{"formula": "GaAlN₂", "sg": "#156", "xc": "DFT (PBEsol)", "lowest optical-branch frequency at the BZ center (negative for an imaginary mode) [cm^-1]": 181.2, "average lattice thermal conductivity at 300 K [W/(m·K)]": 174.0, "lattice thermal conductivity κ_⊥ (normal to c) at 300 K [W/(m·K)]": 199.9, "κ_L along the c axis at 300 K [W/(m·K)]": 122.2, "directionally averaged lattice thermal conductivity at 300 K without isotope scattering [W/(m·K)]": 186.6}
{"formula": "zinc silicon nitride", "sg": "#160", "case": "on the lattice of ZnGeN2", "xc": "PBE+D3", "lowest optical-branch frequency at the BZ center (negative for an imaginary mode) [cm^-1]": 171.3}
{"formula": "cubic cadmium(II) sulfide", "sg": "#216", "case": "+1.2% biaxial strain in the (001) plane", "experiment": "unstrained CdS (P63mc): thermal conductivity 20 W/(m K) (283 K, handbook value); unstrained CdS (greenockite, P63mc): thermal conductivity 14 W/(m K) (in the basal plane); unstrained CdS (wurtzite, P63mc): thermal conductivity 0.2 W/(cm K) (along c)", "xc": "DFT (PBEsol)", "lowest optical-branch frequency at the BZ center (negative for an imaginary mode) [cm^-1]": 227.9, "average lattice thermal conductivity at 300 K [W/(m·K)]": 16.32, "lattice thermal conductivity κ_⊥ (normal to c) at 300 K [W/(m·K)]": 16.63, "κ_L along the c axis at 300 K [W/(m·K)]": 15.69, "directionally averaged lattice thermal conductivity at 300 K without isotope scattering [W/(m·K)]": 17.23}
{"formula": "L12 ScPt₃", "case": "+4.5% uniaxial strain along [001], other dimensions held", "xc": "PET-MAD-S 1.6 (machine-learned potential)", "lowest optical-branch frequency at the BZ center (negative for an imaginary mode) [cm^-1]": 98.72}
{"formula": "CsKCa₂As₂", "sg": "#47", "xc": "PET-MAD-S 1.6 (machine-learned potential)", "lowest optical-branch frequency at the BZ center (negative for an imaginary mode) [cm^-1]": 26.40}
{"formula": "CaAs₂O₆", "sg": "#162", "xc": "DFT (PBEsol)", "lowest optical-branch frequency at the BZ center (negative for an imaginary mode) [cm^-1]": 188.9, "average lattice thermal conductivity at 300 K [W/(m·K)]": 15.00, "lattice thermal conductivity κ_⊥ (normal to c) at 300 K [W/(m·K)]": 19.16, "κ_L along the c axis at 300 K [W/(m·K)]": 6.688, "directionally averaged lattice thermal conductivity at 300 K without isotope scattering [W/(m·K)]": 15.12}
{"formula": "rock-salt hafnium mononitride", "sg": "#225", "case": "+1% biaxial strain in the (001) plane", "xc": "SevenNet-0 (machine-learned potential)", "lowest optical-branch frequency at the BZ center (negative for an imaginary mode) [cm^-1]": 327.8}
{"formula": "Ca₂ZnN₂", "sg": "#139", "case": "at 8 GPa", "xc": "PET-OMAD-S (machine-learned potential)", "lowest optical-branch frequency at the BZ center (negative for an imaginary mode) [cm^-1]": 151.8, "average lattice thermal conductivity at 300 K [W/(m·K)]": 14.27, "lattice thermal conductivity κ_⊥ (normal to c) at 300 K [W/(m·K)]": 14.28, "κ_L along the c axis at 300 K [W/(m·K)]": 14.25, "directionally averaged lattice thermal conductivity at 300 K without isotope scattering [W/(m·K)]": 15.08}
{"formula": "hcp lanthanum metal", "xc": "PET-OMat-S (machine-learned potential)", "lowest optical-branch frequency at the BZ center (negative for an imaginary mode) [cm^-1]": 14.02}
{"formula": "NbRuGe2", "sg": "I-4m2", "xc": "DFT (PBEsol)", "lowest optical-branch frequency at the BZ center (negative for an imaginary mode) [cm^-1]": -41.90}
{"formula": "SiGe", "sg": "#51", "xc": "DFT-LDA", "lowest optical-branch frequency at the BZ center (negative for an imaginary mode) [cm^-1]": 100.5}
{"formula": "CdZnSeTe", "sg": "#156", "xc": "PET-OMAD-S (machine-learned potential)", "lowest optical-branch frequency at the BZ center (negative for an imaginary mode) [cm^-1]": 34.34}
{"formula": "fluorite-type Al2Cu", "sg": "Fm-3m", "xc": "BLYP", "lowest optical-branch frequency at the BZ center (negative for an imaginary mode) [cm^-1]": 242.4}
{"formula": "TaVC2", "sg": "R3m", "xc": "r2SCAN meta-GGA", "lowest optical-branch frequency at the BZ center (negative for an imaginary mode) [cm^-1]": 128.5, "phonon-induced electrical resistivity parallel to the basal plane at 300 K [μΩ-cm]": 24.95, "c-axis electron-phonon resistivity at 300 K [μΩ-cm]": 32.65, "λ_e-ph": 0.518, "electron mean free path (EMFP) at 300 K [nm]": 4.820}
{"formula": "Hf₂TiCN₂", "sg": "#164", "xc": "PET-OMat-S (machine-learned potential)", "lowest optical-branch frequency at the BZ center (negative for an imaginary mode) [cm^-1]": 112.6}
{"formula": "CrB-type niobium monoboride", "xc": "DFT (PBEsol)", "lowest optical-branch frequency at the BZ center (negative for an imaginary mode) [cm^-1]": 227.3, "λ_e-ph": 0.231, "electron mean free path (EMFP) at 300 K [nm]": 17.04}